fcc Sr: calculated and measured properties

Entropy at 300 K. Measurements give 55 J/(mol K) (standard entropy, 298 K). Calculations give 52.88 J/(K mol Sr) with PBEsol, 53.64 J/(K mol Sr) with PET-OMAD-S (machine-learned potential), 52.05 J/(K mol Sr) with LDA and 53.69 J/(K mol Sr) with r2SCAN.

C12. Measurements give 9.9 GPa (single crystal, 298 K) and 12.04 GPa (from measured phonon spectra). Calculations give 11.2 GPa with PBE+D3, 9.9 GPa with HSE06+D3, 8.6 GPa with BEEF-vdW, 10.5 GPa with r2SCAN, 12.65 GPa with LDA, 9.2 GPa with BLYP, 10.96 GPa with PBEsol, 10.18 GPa with PET-OMat-S (machine-learned potential), 10.9 GPa with vdW-DF-cx, 11 GPa with OFR2, 7.95 GPa with SevenNet-l3i5 (machine-learned potential), 9.5 GPa with HSE06, 10.32 GPa with PBE and 10.2 GPa with AM05.

Poisson's ratio. In the lab it is 0.28 (fcc, polycrystal) and 0.284. Calculations give 0.294 with LDA, 0.26 with PBE+D3, 0.255 with rev-vdW-DF2, 0.365 with B3LYP, 0.281 with PBEsol, 0.26 with optB86b-vdW, 0.263 with revTPSS, 0.281 with PBE, 0.291 with r2SCAN, 0.288 with r2SCAN+D3(BJ), 0.267 with PET-OMAD-S (machine-learned potential), 0.257 with vdW-DF-cx, 0.278 with HSE06+D3 and 0.319 with HSE06.